HISS run on tetragonal Mn1 Nb2 Si2 in P4/mbm, (100) surface plane, d_slab = 9.5 Å (remark: not the ground state) finished: computed band gap = 0.0 eV
r2SCAN+rVV10 run on Sr3Cu2Zn2Bi4 in P-3m1 finished: computed band gap = 0.0 eV
r2SCAN+rVV10 run on monoclinic As4 Fe2 Ni2 Pd1 in C2/m finished: computed band gap = 0.0 eV
HSE06 hybrid DFT run on tetragonal In8 Rh1 U2 in P4/mmm (remark: not the ground state) finished: computed band gap = 0.0 eV [experimental value: band gap = 0 eV (a metal, no gap)]
r2SCAN meta-GGA run on tetragonal K1 Na2 Rb1 Se2 in P4mm finished: computed band gap = 2.6 eV
HSE06 hybrid DFT run on hexagonal Ca3 Co1 In3 Sn2 in P-62m finished: computed band gap = 0.0 eV
HSE06 hybrid DFT run on cubic Al1 Cr5 S8 in F-43m finished: computed band gap = 1.1 eV
r2SCAN meta-GGA run on orthorhombic Al1 Pt2 Rh1 in Fmmm finished: computed band gap = 0.0 eV